| formula | symmetry | case | functional | result | lab value |
|---|---|---|---|---|---|
| InAl2AsSb2 | I-4m2 | - | GGA-PBEsol | lowest zone-center optical phonon frequency (negative if imaginary) 44.81 cm⁻¹; lattice thermal conductivity at 300 K, averaged over x, y and z 10.42 W/(m K); lattice thermal conductivity perpendicular to the c axis at 300 K 12.66 W/(m K); average lattice thermal conductivity of the isotopically pure crystal at 300 K 10.49 W/(m K) | - |
| cubic niobium(IV) carbide | - | +0.8% isotropic strain within the (111) plane | PET-OMat-S (machine-learned potential) | lowest zone-center optical phonon frequency (negative if imaginary) 468.5 cm⁻¹ | - |
| TiMo5Pt2 | P-4m2 | - | PET-OMat-S (machine-learned potential) | lowest zone-center optical phonon frequency (negative if imaginary) 79.39 cm⁻¹ | - |
| A15 Mo3Ir | - | fixed Nb3Ir cell | GGA-PBEsol | lowest zone-center optical phonon frequency (negative if imaginary) 70.49 cm⁻¹ | - |
| stishovite (SiO2) | P42/mnm | - | GGA-PBEsol | lowest zone-center optical phonon frequency (negative if imaginary) 216.4 cm⁻¹; lattice thermal conductivity at 300 K, averaged over x, y and z 79.16 W/(m K); lattice thermal conductivity perpendicular to the c axis at 300 K 61.59 W/(m K); lattice thermal conductivity in the c direction at 300 K 114.3 W/(m K); average lattice thermal conductivity of the isotopically pure crystal at 300 K 80.86 W/(m K) | thermal conductivity 80 W/(m K) (single crystal, 295 K, time-domain thermoreflectance) |
| sodium hydrogen fluoride | R-3m | at 2 gigapascals | DFT-LDA | lowest zone-center optical phonon frequency (negative if imaginary) 184.2 cm⁻¹ | - |
| lanthanum oxytelluride | I4/mmm | +1.5% isotropic strain within the (001) plane | GGA-PBEsol | lowest zone-center optical phonon frequency (negative if imaginary) 70.36 cm⁻¹; lattice thermal conductivity at 300 K, averaged over x, y and z 6.705 W/(m K); lattice thermal conductivity perpendicular to the c axis at 300 K 8.139 W/(m K); lattice thermal conductivity in the c direction at 300 K 3.837 W/(m K); average lattice thermal conductivity of the isotopically pure crystal at 300 K 6.866 W/(m K) | - |
| InB3P4 | P-4m2 | - | GFN1-xTB (tight binding) | lowest zone-center optical phonon frequency (negative if imaginary) -82.47 cm⁻¹ | - |